Computed values

According to HSE06 hybrid DFT, monoclinic CuGaOS (P2$_{1}$/c, monoclinic) has a calculated energy band gap of 1.34 eV.
According to r2SCAN meta-GGA, orthorhombic Zr$_{5}$Ir (Cmmm, orthorhombic) (at the lattice parameters of Nb$_{5}$Ir) has a calculated energy band gap of 0.00 eV.
At the HSE06 hybrid DFT level, triclinic AgMn$_{2}$Cl$_{8}$ (P-1, triclinic) shows a calculated energy band gap of 1.45 eV.
At the r2SCAN-L level, monoclinic Ag$_{4}$SnGeSe$_{2}$Te$_{4}$ (Cm, monoclinic) (remark: doubtful: the gap is so narrow that the bands may be crossed or inverted) shows a calculated energy band gap of 0.10 eV.
At the r2SCAN+rVV10 level, orthorhombic Cs$_{3}$Bi$_{5}$Cu$_{2}$S$_{10}$ (Pnnm, orthorhombic) shows a calculated energy band gap of 0.71 eV.
According to HSE06 hybrid DFT, InSb (Cmc21) has a calculated energy band gap of 0.26 eV. As measured, InSb (zinc blende, F-43m) has a band gap of 0.24 eV.
According to HSE06 hybrid DFT, orthorhombic PbV$_{2}$O$_{6}$ (lead(II) metavanadate) (Pnma, orthorhombic) has a calculated energy band gap of 3.37 eV. In experiments on PbV2O6 (Pnma), the band gap is 2.6 eV.
According to MN12-SX, orthorhombic Al$_{2}$PSbO$_{8}$ (Cmmm, orthorhombic) has a calculated energy band gap of 4.66 eV.